Task: estimate the PBEsol result for BiZr2Sb (R3m) (remark: without LO-TO splitting).
Answer: highest-frequency Γ mode without LO–TO splitting 219 cm-1

Q: What does r2SCAN give for ScBaS2F (P4/mmm) (remark: without LO-TO splitting)?
A: The highest-frequency Γ mode without LO–TO splitting is 388 cm-1.

Task: estimate the PBEsol result for delafossite CuAlO2 (R-3m) (+1.6% uniaxial strain along [11-20], other dimensions held) (remark: without LO-TO splitting).
Answer: highest-frequency Γ mode without LO–TO splitting 743 cm-1
In the lab, unstrained CuAlO2 (delafossite, R-3m) shows a highest zone-centre phonon of 767 cm⁻¹ (powder, Raman spectroscopy).

Task: estimate the PBEsol result for GaNiMn (I4mm) (remark: without LO-TO splitting).
Answer: highest-frequency Γ mode without LO–TO splitting 265 cm-1

Task: estimate the r2SCAN result for HfCrCuS4 (Imma) (remark: without LO-TO splitting).
Answer: highest-frequency Γ mode without LO–TO splitting 397 cm-1

Task: estimate the PBEsol result for ZnCd2 (C2/m) (at the lattice parameters of Au2Zn) (remark: without LO-TO splitting).
Answer: highest-frequency Γ mode without LO–TO splitting 190 cm-1

Task: estimate the PBEsol result for PbInI2Br (Cm) (remark: without LO-TO splitting).
Answer: highest-frequency Γ mode without LO–TO splitting 130 cm-1

Task: estimate the SevenNet-0 (machine-learned potential) result for CuGaOS (P21/c) (remark: doubtful: it relaxed to a cell whose proportions differ from the given one's by over 8%; without LO-TO splitting).
Answer: highest-frequency Γ mode without LO–TO splitting 685 cm-1